First-principles data

HfCo₄Ga (F-43m) was studied in DFT-r2SCAN, where its calculated E_g equals 0.0 eV.
Within DFT-r2SCAN, La₃Zn₄Ga₄ (Immm) is found to have a L* (CIELAB colour) of 76, an a* of -1, a b* value of 1 and a chroma in the CIE L*a*b* colour space of 2.
Within r²SCANh, Mg₁₅HgC₈ (F-43m) is found to have a calculated band gap with SOC of 1.68 eV, a density of 3.41 g/cm³ and a decomposition energy (negative if stable) of 273 meV atom⁻¹.
In the lab, CsCoO2 (Cmce) shows a Néel temperature of 423.7 K (by muon-spin relaxation). Within DFT-r2SCAN, beta-CsCoO₂ is found to have an AFM ordering temperature (T_N) of 379 K, a magnetic transition temperature (MFA) of 1120 K, a Curie–Weiss temperature of -810 K, a magnon bandwidth W of 186 meV and a maximum spin wave speed c_max of 66 km s⁻¹.
C₁₂H₂₅Cl₃CuN₄ (R3) was studied in r²SCAN+rVV10, where its elastic tensor component C15 equals 0.0 GPa.
Ca2Al2O5 (Ima2) (at 300 K) was studied in DFT-r2SCAN, where its frequency at 50% cumulative lattice thermal conductivity equals 84 cm⁻¹ and its frequency at 90% cumulative lattice thermal conductivity equals 454 cm⁻¹.
Fe3Co4Sn2 (P-3m1) was studied in EV93, where its magnetization M equals 1.5 Bohr magnetons per atom.
Fe₂VTe₄ (C2/m) was studied in DFT-r2SCAN, where its G equals 12.1 GPa, its Young's modulus equals 30.8 GPa, its ν equals 0.27, its density equals 6.15 g/cm³, its bulk modulus equals 16.7 GPa and its universal anisotropy index (5G_V/G_R + K_V/K_R − 6) equals 5.8.
The yttrium self-interstitial in Y₂Mo₃O₁₂ (yttrium molybdate) (P-42₁m) was studied in r²SCAN with HSE06 band edges, where its (3+/2+) level relative to the valence band maximum equals 3.56 eV, its (3+/2+) level's depth below the conduction band minimum equals 1.47 eV, its (2+/+) level relative to the valence band maximum equals 4.29 eV, its (2+/+) level's depth below the conduction band minimum equals 0.73 eV, its (+/0) level relative to the valence band maximum equals 4.35 eV and its (+/0) level's depth below the conduction band minimum equals 0.67 eV.
amorphous Sn70In16Zr14 oxide was studied in DFT-r2SCAN (remark: a learned potential made the glass), where its static k value equals 15.4.
Within DFT-PBEsol, CuGaSeS (P-4) is found to have a formation energy per atom of -0.5 eV atom⁻¹.
Ti5Nb3C2N6 (Pm) was studied in BEEF-vdW, where its near-Fermi-level density of states (DOS, window half-width ≈ 0.4 eV) equals 0.412 states/eV per atom.
Within SevenNet-l3i5 (machine-learned potential), the (010) surface plane of NiV₂S₄ (C2/m) (film thickness 6.3 Å) is found to have a surface energy γ of 0.5 J/m2.
Within DFT-r2SCAN, NaCuO₂ (sodium cuprate(III)) (C2/m) (remark: without LO-TO splitting) is found to have a highest-frequency Γ mode without LO–TO splitting of 675 cm⁻¹.
Sn₂As₂Se₅ (P-3m1) (P-3m1-type order, 29% pairs of dissimilar atoms) was studied in r²SCAN+rVV10, where its V/N equals 25 Å³ per atom.
Pd₆PtIn₂ (Fmmm) was studied in DFT-r2SCAN, where its formation energy per atom equals -0.4 eV atom⁻¹.
CeMnNi₄ (F-43m) was studied in DFT-r2SCAN, where its L* (CIELAB colour) equals 82, its a* equals 0.00, its b* value equals 1 and its chroma in the CIE L*a*b* colour space equals 2.
Within DFT-r2SCAN, CuMnCrS₄ (Imma) is found to have a nearest-neighbour bond length d(Cu–S) of 2.26 Å, a nearest-neighbour bond length d(Mn–S) of 2.37 Å and a nearest-neighbour bond length d(Cr–S) of 2.39 Å.
The (100) surface plane of PbTi₃O₇ (P2₁/m) was studied in DFT-r2SCAN, where its surface energy γ equals 0.6 J/m2.
Within r²SCAN+rVV10, C6H5N2NaO6 (C2) is found to have an elastic tensor component C44 of 6.4 GPa, an elastic tensor component C55 of 11.2 GPa, an elastic tensor component C66 of 8.0 GPa, an elastic tensor component C15 of 19.1 GPa, an elastic tensor component C25 of -1.4 GPa and an elastic tensor component C35 of 0.8 GPa.
Within DFT-r2SCAN, MnPd₃Zn₁₂ (P4/mmm) is found to have a saturation magnetisation μ_0M_s of 0.18 T and a spin polarization at E_F of -11 %.
ZrTaNbIr (F-43m) was studied in DFT-r2SCAN, where its optical reflectivity R at 450 nm equals 62 %, its optical reflectivity R at 550 nm equals 60 %, its optical reflectivity R at 633 nm equals 57 % and its optical reflectivity R at 650 nm equals 59 %.
As measured, K (Im-3m) has a bulk modulus of 3.3 GPa (300 K). Within revPBE, bcc potassium metal is found to have a bulk modulus of 3 GPa.
When P2O5 (amorphous) is measured, the bulk modulus is 24.8 GPa (293 K). o-diphosphorus pentoxide was studied in DFT-r2SCAN, where its bulk modulus equals 43 GPa.